With r2SCAN and r2SCAN+rVV10, we obtain for Al2Se3 (Cc, monoclinic) a max. EO coefficient r_ij of 3.44 pm/V, a (n³r)_max of 45.0 pm/V and a largest n³r divided by the dielectric constant along the field of 5.19 pm/V.
With r2SCAN+rVV10 shifted to the HSE06 gap, we obtain for Ga2PdI8 (C2/m, monoclinic) a calculated offset of the absorption onset above the band gap of 0.20 eV, an energy at which direct absorption first reaches 10 per micrometre of 2.28 eV, a direct contribution to the absorption coefficient at 589 nm of 1.4 per μm and a maximum theoretical PV efficiency for a 0.5-micrometer-thick absorber (direct absorption only) of 18.3 %.
Calculations on HgCdZnF6 (P-31c) with r2SCAN yield a fluorine electric field gradient (V_zz) of -8.36 ×10²¹ V/m² and a fluorine electric field gradient (EFG) asymmetry parameter of 0.42.
Calculations on Al4PtNi3 (P4/mmm, tetragonal) with r2SCAN yield an electron occupation of the 3d subshell per nickel atom of 9.0, an occupied Ni 3d band centre relative to E_F of -2.40 eV, an electron occupation of the 5d subshell per platinum atom of 9.1, an occupied Pt 5d band centre relative to E_F of -4.55 eV, an electron occupation of the 3p subshell per aluminum atom of 2.4 and an occupied Al 3p band centre relative to E_F of -4.78 eV.
Calculations on UTl2O2Cl4 (C2/m, monoclinic) with r2SCAN+rVV10 yield an O quadrupolar coupling magnitude of 0.344 MHz, a frequency of the uppermost O NQR line of 0.097 MHz, a chlorine electric field gradient (V_zz) of -6.40 ×10²¹ V/m², a chlorine electric field gradient (EFG) asymmetry parameter of 0.47, a Cl quadrupolar coupling magnitude of 12.6 MHz and a frequency of the uppermost Cl NQR line of 6.56 MHz.
With r2SCAN, we obtain for Th3Ni3Sn4 (I-43d) an average Bader volume per Th atom of 23.4 Å3, an average Bader volume per Ni atom of 16.8 Å3 and an average Bader volume per Sn atom of 26.1 Å3.
With r2SCAN, we obtain for BaAu2S4O16 (C2/m, monoclinic) (temperature: 300 K) a cubic anharmonic force as a percentage of the harmonic force at classical thermal displacements of 13.
With r2SCAN, we obtain for RuYNaH6 (F-43m, cubic) an E_hull of 0.0 meV per atom, a cohesive energy per atom of 3.43 eV atom⁻¹ and a theoretical density of 4.25 g cm⁻³.
With r2SCAN, we obtain for Al2Ca2SiO7 (P21, monoclinic) an average Bader volume per Ca atom of 12.3 Å3, an average Bader volume per Al atom of 3.5 Å3, an average Bader volume per Si atom of 2.8 Å3 and an average Bader volume per O atom of 16.4 Å3.
With r2SCAN+rVV10, we obtain for AuSbTe2 (R-3m, rhombohedral) an unscreened Drude plasma energy of 6.58 eV, a lowest principal unscreened plasma frequency of 6.49 eV, a lowest plasmon frequency of 16.10 eV, a plasmonic quality factor −ε_1/ε_2 at 633 nm of 1.1, a total solar absorptance of an opaque surface of 21 % and a light transmittance τ_v of a 10 nm layer of 11 %.
Calculations on C10H2I2O2S2 (P21/c) (at 3 GPa) with r2SCAN+D3(BJ) yield a mean atomic volume of 13.9 Å^3/atom. When C10H2I2O2S2 (P21/c) at ambient pressure is measured, the volume is 16.37 Å³/atom (93 K, diffraction).
With r2SCAN, we obtain for MnPdS2 (R-3m) a fractional change in magnetic moment per fractional change in volume of 1.42 and a bulk modulus of 57.4 GPa.
Calculations on Fe2NiSe4 (Cm, monoclinic) with r2SCAN yield a mean atoms-in-molecules (AIM) charge on Ni of 0.64 e, a mean atoms-in-molecules (AIM) charge on Fe of 1.05 e and a mean atoms-in-molecules (AIM) charge on Se of -0.68 e.
Calculations on AuCuBa2 (Pmc21, orthorhombic) with PBEsol with spin–orbit coupling yield a maximum phonon energy of 16 meV.
With r2SCAN+U, we obtain for NbCrO4 (C2/m, monoclinic) an E_hull of 0.0 meV per atom and a theoretical density of 4.62 g cm⁻³.
With r2SCAN+rVV10, we obtain for ZrBaSe3 (C2221, orthorhombic) a real part of the relative permittivity at 633 nm of 10 and an ε_2 at 633 nm of 2.5.
Calculations on Ga3Nb4Y2C3 (C2/c, monoclinic) with r2SCAN yield a plasma frequency of 2.10 eV, an rms electron group velocity at E_F of 2.51 ×10⁵ m/s, an electrical resistivity times electron MFP of 31.4 ×10⁻¹⁶ Ω m², a lowest plasma frequency ω_p of 1.87 eV, a largest principal plasma frequency of 2.42 eV and an electrical resistivity times electron mean free path (ρ·λ) for transport along the best axis of 24.6 ×10⁻¹⁶ Ω m².
Calculations on BiPaCl2F6 (Pmmn) with r2SCAN+rVV10 yield a mean atomic volume of 18.9 Å^3/atom.
With r2SCAN, we obtain for ZnNi2Sc2 (P4/m, tetragonal) a formation energy of -0.43 eV atom⁻¹.
Calculations on LaMg3C2N4F5 (Cm, monoclinic) with HSE06 yield a calculated energy band gap of 4.90 eV.
With PBEsol, we obtain for the (110) surface of NaBi3O4Br2 (Amm2) (5.9 Å film) a surface electron affinity of 2.75 eV.
Calculations on Zn3RhY4 (P4/mmm, tetragonal) with r2SCAN yield an elastic stiffness constant C11 of 118 GPa, an elastic stiffness constant C12 of 57.2 GPa, an elastic stiffness constant C13 of 54.9 GPa, an elastic stiffness constant C33 of 104 GPa, an elastic stiffness constant C44 of 40.5 GPa and an elastic stiffness constant C66 of 47.3 GPa.
Calculations on the (10-11) face of RhEuSr3O6 (R-3c, rhombohedral) (terminated by Sr over O, from the bulk band edges) with r2SCAN yield a surface electron affinity of 2.74 eV.
Calculations on Mo5NbTa2 (I4/mmm, tetragonal) with r2SCAN yield an absorption cross section per particle volume (C_abs/V) for a small sphere immersed in water, 400 to 700 nm of 11 μm²/μm³ and an absorption cross section per particle volume (C_abs/V) for a small sphere immersed in water, 700 to 1350 nm of 3.9 μm²/μm³.